First-principles data

Formula, Symmetry, Case, Functional, Remark, Result, lab value
O₄TeZn, P2/c, -, r2SCANh, -, calculated bandgap energy 2.6 eV, -
B₂S₄Sr (120) surface, P2₁/c, "terminated by 2 S, with SrS beneath, from the bulk band edges", r2SCAN, -, surface EA 2.5 eV, -
EuGePd, P2₁/c, -, r2SCAN, -, atomic volume 22 Å3/atom, volume 22.18 Å³/atom (diffraction)
Cl₈Hg₂RbTl, P1̄, -, r2SCAN+rVV10, -, formation energy per atom -1.1 eV per atom, -
CMn₂Zn, P6₃/mmc, -, r2SCAN, -, magnetic moment per atom 0.0 Bohr magnetons per atom, -
Mg2Hf4CN, P-3m1, -, r2SCAN, -, "absorption cross section per particle volume (C_abs/V) for a small sphere immersed in water, 400 to 700 nm 21 μm²/μm³; absorption cross section per particle volume (C_abs/V) for a small sphere immersed in water, 700 to 1350 nm 5.5 μm²/μm³", -
O₄TaZr (001) surface, P2₁/c, slab thickness = 5.3 Å, HSE06, doubtful: it includes the strain energy of another functional's geometry, surface energy 1.1 J m-2, -
PdAu2In2, P-3m1, -, r2SCAN, -, formation energy per atom -0.3 eV per atom, -
BaVO3Cl, Pnma, holes, r2SCAN+SOC, -, thermopower at 900 K for a doping level of 1e+18 cm⁻³ 788 uV/K; thermopower at 900 K for a doping level of 1e+19 cm⁻³ 589 uV/K; thermopower at 900 K for a doping level of 1e+20 cm⁻³ 391 uV/K; thermopower at 900 K for a doping level of 1e+21 cm⁻³ 191 uV/K, -
Ba2ZrSe4, P21/m, -, r2SCAN+rVV10, -, energy above the convex hull 96 meV/atom; E_coh per atom 5.03 eV per atom; ρ_calc 4.88 g cm⁻³, -
Ba₂C₂F₃O₆Y, Pbcn, for T = 600 K, r2SCAN, -, "lattice thermal conductivity along the a axis 1.0 W/m-K; lattice thermal conductivity κl in the b direction 1.0 W/m-K; κL,c 1.0 W/m-K", -
NiSi₂Y₂Zn, Pmm2, -, r2SCAN, -, mean atoms-in-molecules (AIM) charge on Y 1.74 e; mean atoms-in-molecules (AIM) charge on Ni -1.03 e; mean atoms-in-molecules (AIM) charge on Zn -0.65 e; mean atoms-in-molecules (AIM) charge on Si -0.90 e, -
In₂O₆Te, Pnnm, -, r2SCAN, -, mean atoms-in-molecules (AIM) charge on In 2.03 e; mean atoms-in-molecules (AIM) charge on Te 3.43 e; mean atoms-in-molecules (AIM) charge on O -1.25 e, -
YIr₂ (100) on top of BiGaO₃ (001), -, -, r2SCAN+rVV10, this method failed a lab check: work of separation, W_sep 2.51 J m-2, -
Mn₃S₆Tl, P3̄m1, -, r2SCAN+rVV10, -, Re εr at 633 nm wavelength 5.8; imaginary dielectric function ε2(633 nm) 14, -
C4H8CuF2N2O2, P21/c, -, r2SCAN+rVV10, -, average on-site force constant of N 611 N/m; average on-site force constant of H 236 N/m; average on-site force constant of Cu 225 N/m; average on-site force constant of C 815 N/m; average on-site force constant of O 556 N/m; average on-site force constant of F 86 N/m, -
Al₂K₃Sb₃, Cmcm, -, r2SCAN+rVV10, -, formation energy per atom -0.5 eV per atom, -
"La₂O₃–Nb₂O₅ glass (51 mol% La₂O₃, 49 mol% Nb₂O₅)", -, -, r2SCAN+rVV10, a learned potential made the glass, dielectric constant (electronic part) 4.35; total static dielectric constant 23.3, -
Ru₂Si₄Zr₃, C2/m, -, HSE06, -, calculated bandgap energy 0.0 eV, -
F₇TaYb, P2₁/m, -, r2SCAN+SOC, -, valence-band spin splitting 0.00 meV; linear-in-k valence-band spin-splitting parameter 0.00 eV Å; CB spin splitting 0.00 meV; CB spin-splitting coefficient α 0.00 eV Å, -
BaNi₂O₈V₂ (011̄5) surface, R3̄, "O-terminated, with 2 O beneath", r2SCAN+U, -, outward relaxation of surface O atoms relative to the slab center -0.14 Å, -
Y2GaAs, Cmcm, -, r2SCAN, "metallic, and in good metals electrons carry most of the heat", bulk modulus divided by modulus of rigidity 1.52; longitudinal wave speed cL 5.07 km s⁻¹; S-wave velocity VS 3.01 km s⁻¹; vm 3.33 km s⁻¹; θD 341 K; minimum lattice thermal conductivity 0.73 W/m-K, -
H₁₂I₈N₄Pd, P2₁/m, -, r2SCAN+rVV10, -, energy above the convex hull 58 meV/atom; E_coh per atom 2.87 eV per atom; ρ_calc 4.01 g cm⁻³; formation enthalpy with spin-orbit coupling -0.340 eV per atom, -
O₆Sb₂U, C2/m, -, r2SCAN+SOC, "The undoped crystal's own electrons and holes change the coefficient by 10 μV/K or more up to 10¹⁸ per cm³ at 900 K, and the second set's often at heavier doping and lower temperature too. Those values hang on the gap, and on giving electrons and holes the same relaxation time. r2SCAN usually makes a gap too narrow. HSE06 gives these bands a gap of 2.43 eV", Seebeck coefficient S of the undoped material at 900 K 699 uV/K, -
Bi₂O₆W, Pca2₁, -, r2SCAN, -, elastic constant C11 137 GPa; elastic constant C12 44.3 GPa; elastic constant C13 -5.5 GPa; elastic constant C22 105 GPa; elastic constant C23 15.7 GPa; elastic constant C33 114 GPa, -
PSi, R3̄m, at 1.5 gigapascals, r2SCAN+D3(BJ), -, atomic volume 19 Å3/atom, "PSi (Cmc21) at ambient pressure: volume 20.64 Å³/atom (293 K, diffraction)"
ordered TiGe₀.₅Si₁.₅, Pmmn, isolated Fe solute atom, r2SCAN, it replaces Si; with a chemical potential of -0.05 eV for the replaced atom, solution energy E_sol (elemental solute reference) 0.34 eV, -
Sb₂SiTi₄V, I4/mcm, -, r2SCAN, -, electron occupation of the 3d subshell per titanium atom 3.1; normalized first moment of the occupied Ti 3d projected density of states about EF -1.69 eV; electron occupation of the 3d subshell per vanadium atom 4.1; normalized first moment of the occupied V 3d projected density of states about EF -1.71 eV; electron occupation of the 3p subshell per silicon atom 3.1; normalized first moment of the occupied Si 3p projected density of states about EF -3.73 eV, -
As₂Ba₂Ge, P2₁/c, -, HSE06, -, calculated minimum direct band gap 0.09 eV; calculated fundamental gap including spin–orbit effects 0.05 eV, -
AsPrS, Pnma, n-type conduction, HSE06, -, (S²σ/τ)_max at T = 300 K 12 ×10¹⁰ W/(m K² s); (S²σ/τ)_max at T = 600 K 25 ×10¹⁰ W/(m K² s); (S²σ/τ)_max at T = 900 K 49 ×10¹⁰ W/(m K² s), -
AuCuPd, I4mm, -, r2SCAN, -, density of states at the Fermi level with spin-orbit coupling 0.29 per eV per atom, -
Sr2Pd2Si3Ge3, C2, -, PET-MAD-S 1.6 (machine-learned potential), -, incompressibility 80 GPa, -